Calculated properties

| Compound | Symmetry | Case | Functional | Remark | Result | experiment |
|---|---|---|---|---|---|---|
| Zr4Zn2ON | Amm2 | - | PBEsol | - | electronic density of states near the Fermi level (within about 0.4 eV) 0.495 states/eV per atom; modulus of rigidity (Hill average) 83.57 GPa; modulus of elasticity (Hill average) 212.2 GPa; highest zone-center phonon frequency of the computed cell 557.8 cm^-1; enthalpy of mixing ΔH_mix from the Cmcm end members Zr2ZnO and Zr2ZnN -1.603 meV per atom; νH 0.269 | - |
| TcMn4OsZn2C | Pmmm | - | r2SCAN with spin-orbit coupling, self-consistent | - | magnetic anisotropy constant K (r²SCAN, self-consistent) 5.48 MJ/m³; self-consistent r2SCAN magnetic anisotropy energy per magnetic atom 0.994 meV | - |
| Cu3Mn3Te8 | R-3m | - | r2SCAN | - | ρλ figure of merit along the worst transport axis 20.4 ×10⁻¹⁶ Ω m²; spin polarization P of the electric current 52 % | - |
| CdSO3 | R-3, rhombohedral | - | r2SCAN | - | hull distance 110 meV per atom; cohesive energy per atom 3.86 eV/atom; density ρ 4.48 g cm⁻³ | - |
| Sb2Te3 | P-3m1, trigonal | - | r2SCAN+rVV10 | - | average atomic basin volume of antimony from Bader analysis 25.5 Å3; average atomic basin volume of tellurium from Bader analysis 38.6 Å3 | - |
| Co2VTaGe2 | Pm, monoclinic | - | HSE06 | - | computed band-gap energy 1.55 eV | - |
| NiRh | C2 | - | r2SCAN with spin–orbit coupling | - | dimensionless magnetic hardness (κ) 0.83; theoretical maximum energy product 118 kJ/m³; spin part of the magnetisation 0.77 T | - |
| Sn6Au3Ba2 | P-62m, hexagonal | - | r2SCAN | - | Ba 5d projected DOS at the Fermi level (states/eV per Ba atom) 0.35; Au 5d projected DOS at the Fermi level (states/eV per Au atom) 0.087; Sn 5s projected DOS at the Fermi level (states/eV per Sn atom) 0.075; Sn 5p projected DOS at the Fermi level (states/eV per Sn atom) 0.32 | - |
| MoSr2O5 | P1, triclinic | - | r2SCAN | - | energy offset between the first and second valence bands 0.00 eV | - |
| crystalline Ti3NbC4/HfO2, interfacial oxygen 2 nm⁻² | - | - | r2SCAN with HSE06 band edges | a learned potential made the glass; doubtful | p-type Schottky barrier height 4.225 eV | - |
| Pt2AgSe3 | P-3m1, trigonal | holes in the valence band | r2SCAN with spin–orbit coupling | The undoped crystal's own electrons and holes change the coefficient by 10 μV/K or more up to 10¹⁹ per cm³ at 300 K, up to 10²⁰ at 600 K and up to 10²¹ at 900 K, and the second set's often at heavier doping and lower temperature too. Those values, of which some even have their sign reversed, hang on the gap, and on giving electrons and holes the same relaxation time. r2SCAN usually makes a gap too narrow. HSE06 gives these bands a gap of 0.55 eV | peak thermoelectric power factor per relaxation time at room temperature 31 ×10¹⁰ W/(m K² s); peak thermoelectric power factor per relaxation time at 600 K 41 ×10¹⁰ W/(m K² s); peak thermoelectric power factor per relaxation time at 900 K 33 ×10¹⁰ W/(m K² s) | - |
| InTe | Fm-3m, cubic | - | r2SCAN+rVV10 | - | mean atomic volume 29.6 Å3/atom | volume = 29.22 Å³/atom (diffraction) |
| Tl3SbS3 | R3m, rhombohedral | Se_S defect, in the growth that favours it most | r2SCAN+rVV10 with HSE06 band edges | further charges may be stable | defect formation enthalpy with the Fermi energy at midgap 0.05 eV | - |
| Pd8Te2S | C2/m | - | r2SCAN | - | density of states at the Fermi level with spin-orbit coupling 0.47 per eV per atom | - |
| LaMg11 | I41/amd | - | r2SCAN | - | real part of the dielectric constant at a wavelength of 633 nm -22; imaginary relative permittivity (2nk) at 633 nm 19 | - |
| Fe6Y12Ge | Im-3, cubic | - | r2SCAN | - | mean Bader charge on yttrium atoms 1.17 e; mean Bader charge on iron atoms -1.81 e; mean Bader charge on germanium atoms -2.36 e | - |
| cubic ZrCoBi(100) covered by hexagonal ZrTe(10-10) | - | - | r2SCAN+rVV10 with HSE06 band edges | this method failed a lab check: a barrier's change between two metals on one substrate | n-type Schottky barrier height 0.49 eV; p-type Schottky barrier height 0.80 eV | - |
| SrSbO3 | P2_1/c, monoclinic | - | HSE06 | - | computed direct gap Eg^dir 2.87 eV; computed Eg^SOC 1.97 eV | - |
| InNi2Cu | I-4m2, tetragonal | on the lattice of PtNi2In | PBEsol+DMFT | - | maximum PM-phase persistent d-shell moment 0.188 μB; largest instantaneous d-electron local moment 0.989 μB; quasi-particle mass in units of the bare band mass 1.649 | - |
| HfGdF7 | P2_1, monoclinic | - | r2SCAN+rVV10 | the magnetic order is undecided | total magnetic moment per atom 0.00 μ_B/atom | - |
| non-crystalline Te61Se27Si7Ge5 | - | - | r2SCAN+rVV10 | a learned potential made the glass | density ρ 5.027 g cm⁻³; Young's modulus (Y) 16.504 GPa; average coordination number Z 2.367; average distance between bonded atoms 2.614 Å; formation energy E_f -0.018 eV/atom | - |
| Al2ZnLa4 | R-3m, rhombohedral | - | r2SCAN | - | hyperbolic bandwidth 0.00 eV; mean imaginary part of the interband dielectric function from 800 to 2500 nm 37 | - |
| Y4Si3 | I-43d | neutral Y vacancy, 28-atom cell | HSEsol | - | electronic density of states near the Fermi level (within about 0.4 eV) 0.379 states/eV per atom | - |
| TiFe2B4 | Immm | - | r2SCAN with spin–orbit coupling | - | spin part of the magnetisation 0.89 T | - |
| P-3m1 HfS2(0001) on P42/mnm SnO2(100) | - | - | r2SCAN+rVV10 | - | work per unit area to separate the interface into two free surfaces 0.290 J m⁻²; shortest interatomic distance across the interface 3.06 Å; interface dipole (ID) -0.402 eV | - |
| GaMn2Si | Cmmm, orthorhombic | - | PBEsol+SOC | - | computed band-gap energy 0.00 eV | - |
| ordered Hg0.2Cd0.8Se | R3m, rhombohedral | at 300 K | r2SCAN+rVV10 | - | frequency below which phonons contribute 50% of κL 38 cm^-1; frequency below which phonons contribute 90% of κL 93 cm^-1 | - |
| IrBaNaH6 | F-43m, cubic | mobile electrons | HSE06 with spin–orbit coupling | - | thermoelectric power (TEP) at room temperature with doping of 1e+18 per cubic centimetre -539 μV K⁻¹; thermoelectric power (TEP) at room temperature with doping of 1e+19 per cubic centimetre -342 μV K⁻¹; thermoelectric power (TEP) at room temperature with doping of 1e+20 per cubic centimetre -159 μV K⁻¹; thermoelectric power (TEP) at room temperature with doping of 1e+21 per cubic centimetre -43 μV K⁻¹ | - |
| ordered MgAl0.5In1.5O4 | R-3m, rhombohedral | on the lattice of Mg2AlGa3O8 | r2SCAN+D3(BJ) | - | orientationally averaged electronic relative permittivity εr,∞ 3.374; polarization-averaged long-wavelength refractive index 1.837; ne − no 0.001 | - |
| MoFr3F8 | I-42m, tetragonal | - | r2SCAN+U | - | mean atomic volume 20.2 Å3/atom | - |
| SnCdCu2TeSe3 | Cm, monoclinic | Mg_Cu defect, in the growth that favours it most | r2SCAN+rVV10 with HSE06 band edges | - | defect formation energy of the +1 charge state for EF at the valence band edge 0.17 eV; defect formation energy of the 0 charge state for EF at the valence band edge 0.76 eV | - |
| Ga2ZnSrSi | Imm2, orthorhombic | - | r2SCAN | - | electric field gradient (EFG) Vzz at strontium nuclei 2.18 ×10²¹ V/m²; asymmetry parameter η of the Sr EFG tensor 0.43; unsigned quadrupole coupling constant (QCC) of Sr 16.1 MHz; position of the highest-frequency peak in the strontium NQR spectrum 2.64 MHz; electric field gradient (EFG) Vzz at zinc nuclei -3.29 ×10²¹ V/m²; asymmetry parameter η of the Zn EFG tensor 0.19 | - |